In the gas phase, thallium has a first electron affinity of 0.32 eV as a free atom.

What is the first electron affinity of barium? It is 0.14 eV.